DFT results

monoclinic ZnAgRbCl4 (space group P2_1/m, no. 11) / r²SCAN+rVV10 / heat of formation -1.48 eV per atom
tetragonal Co3LaKGe3 (space group P4/nmm, no. 129) / r²SCAN+rVV10 / K0 23 GPa
tetragonal Cr2LaP2 (space group I4/mmm, no. 139) / DFT-r2SCAN (remark: metallic, and in good metals electrons carry most of the heat) / Pugh's ratio B/G 1.72 / longitudinal acoustic velocity 5.16 km s⁻¹ / transverse sound velocity 2.95 km s⁻¹ / vm 3.28 km s⁻¹ / ΘD 372 K / κ_min 0.89 W/(m·K)
monoclinic VZrO4 (space group P2_1/c, no. 14) / r²SCAN+U / K0 225 GPa
tetragonal CoSn2(110)/orthorhombic Ca2Si(001) interface / r²SCAN+rVV10 / shortest interatomic distance across the interface 2.23 Å / interface dipole Δ 1.99 eV
orthorhombic Ga4Pt5La2 (space group Fmmm, no. 69) / DFT-r2SCAN / K0 132 GPa
BaZnSe2 (space group P42/m) / DFT-HSE06 / calculated minimum direct band gap 3.02 eV / calculated band gap with SOC 2.85 eV
tetragonal MnCuS2 (space group I-42d, no. 122) / DFT-r2SCAN / spectral width of the indefinite-permittivity range 0.00 eV / average imaginary part of the interband relative permittivity (800–2500 nm) 3.2
monoclinic NbScS4 (space group P2/c, no. 13) / DFT-HSE06 / atomic volume 20.2 A^3/atom
Zr2FePdBi2 (space group I-42d) / DFT-r2SCAN / static dielectric constant κ 33.2
orthorhombic Mo5V6As (space group Immm, no. 71) / DFT-r2SCAN / DOS(EF) 0.59 per eV per atom
hexagonal TlPdHo (space group P-62m, no. 189) / DFT-r2SCAN / atomic volume 21.7 A^3/atom [measured: volume = 21.38 Å³/atom (diffraction)]
tetragonal BeHg4Se5 (space group I-4, no. 82), Be self-interstitial (Be_i) / DFT-HSE06 (remark: further charges may be stable) / (+/2+) level relative to the valence band maximum 0.62 eV / (+/2+) level's depth below the conduction band minimum 0.00 eV / (0/+) level relative to the valence band maximum 0.62 eV / donor ionization energy (0/+) 0.00 eV
tetragonal La4CaTe5 (space group I4/mmm, no. 139) / r²SCAN+rVV10 / C11 91.7 GPa / C12 63.5 GPa / C13 16.5 GPa / C33 133 GPa / C44 11.8 GPa / C66 66.7 GPa
Sr2BiOsO6 (space group C2/m) / DFT-r2SCAN / electric field gradient Vzz at Sr -5.16 ×10²¹ V/m² / electric field gradient asymmetry η at the strontium nucleus 0.71 / magnitude of e²qQ/h at the Sr site 38.1 MHz / highest-frequency Sr NQR line 6.08 MHz
monoclinic Ti3HfN5 (space group C2/m, no. 12) / DFT-r2SCAN / heat of formation -1.79 eV per atom